DFT results

K2SbCl3F2 (P212121) by r²SCAN → bulk over shear modulus 2.16, longitudinal sound speed 3.12 km/s, transverse sound speed 1.67 km/s, mean sound speed 1.87 km/s, Debye temperature 190 K, minimum lattice thermal conductivity 0.42 W/(m K)
K3La2NdO6 (C2/m) by r²SCAN (remark: 4f levels left out) → energy above hull 0.0 meV/atom, density 4.80 g/cm³
Mg2CaF6 (C2/m), (110) face by r²SCAN → surface energy 0.59 J/m2
Ga2PdRu (Fm-3m), (110) face, d_slab = 10.7 Å by r²SCAN → surface energy 1.21 J/m2
NbYSi (I4/mmm) by vdW-DF-C09 → density of states within about 0.2 eV of the Fermi level 1.136 states/eV per atom
ThCrSe3 (Pnma) by r²SCAN → shear modulus 32.2 GPa, Young's modulus 83.7 GPa, Poisson ratio 0.30, density 7.26 g/cm³, hydrostatic bulk modulus 67.7 GPa, universal anisotropy index 0.41
iron thiogallate (C2/m) by BEEF-vdW → volume 19.9 Å³/atom [observed: FeGa2S4 (P-3m1): volume 19.91 Å³/atom (diffraction)]
MgCoTeO6 (P-31c) by r²SCAN+U → calculated least direct gap 1.46 eV, calculated band gap with spin-orbit coupling 1.43 eV
CrRh8 (I4/mmm) by r²SCAN → states at the Fermi level 1.13 per eV per atom
Cs3KS4 (Immm) by r²SCAN+rVV10 → mean Bader charge (Cs) 0.78 e, mean Bader charge (K) 0.80 e, mean Bader charge (S) -0.79 e
ordered LaSe1.75S0.25 (P1) by optB88-vdW → magnetic moment 0.00 μB/atom
Pt2MgSi2 (C2/m) by WC → calculated band gap 0.00 eV
Cr3Co2O12 (Pbcn) by r²SCAN+U shifted to the HSE06 gap → calculated onset above band gap 0.22 eV, onset of direct absorption at 10 per μm 2.66 eV, direct absorption at 589 nm 0.00 per μm, efficiency of an ideal solar cell 0.5 μm thick by direct absorption 13.0 %
BeCu2SiSe4 (I-42m), n-type carriers by r²SCAN + spin-orbit coupling (remark: The undoped crystal's own electrons and holes change the coefficient by 10 μV/K or more up to 10¹⁸ per cm³ at 900 K, and the second set's often at heavier doping and lower temperature too. Those values hang on the gap, and on giving electrons and holes the same relaxation time. r2SCAN usually makes a gap too narrow. HSE06 gives these bands a gap of 1.63 eV) → Seebeck coefficient at 600 K (doping 1e+18 per cm³) -550 μV/K, Seebeck coefficient at 600 K (doping 1e+19 per cm³) -354 μV/K, Seebeck coefficient at 600 K (doping 1e+20 per cm³) -174 μV/K, Seebeck coefficient at 600 K (doping 1e+21 per cm³) -79 μV/K
In2Se2S (I41md) by r²SCAN → volume 34.0 Å³/atom
C7H3CdNO4 (P21/c) by r²SCAN+rVV10 → bulk over shear modulus 2.11, longitudinal sound speed 3.99 km/s, transverse sound speed 2.15 km/s, mean sound speed 2.40 km/s, Debye temperature 328 K, minimum lattice thermal conductivity 0.97 W/(m K)
ZrNiTeO6 (P-31c) by r²SCAN+U → mean spins with what they induce (Ni) 2 μB
PbCsPS4 (Pnma), (310) face by r²SCAN+rVV10 → surface energy 0.29 J/m2
MnInVF6 (C2) by r²SCAN+U → elastic constant (C11) 72.6 GPa, elastic constant (C12) 45.5 GPa, elastic constant (C13) 23.8 GPa, elastic constant (C22) 68.7 GPa, elastic constant (C23) 24.0 GPa, elastic constant (C33) 30.2 GPa
CaBa2As2 (P21/c) by r²SCAN and r²SCAN+rVV10 → highest polar longitudinal frequency 251 cm-1
Sr2Pt4In3 (Cmce) by r²SCAN → states at the Fermi level 0.38 per eV per atom
Ta2PaB3O12 (Fddd) by r²SCAN → shear modulus 132 GPa, Young's modulus 340 GPa
HgAg2GeSeS3 (Pc), wavelength: 940, thickness: 600, diameter: 5, bias: 1.2, gap: HSE06, bands: hse06 by HSE06, with r²SCAN's spin-orbit correction → calculated band gap in the photodiode 1.41 eV
orthorhombic Cu3Sn (021) deposited on hexagonal CdSe (10-10) by r²SCAN+rVV10 → shortest distance across 2.46 Å, interface dipole -0.344 eV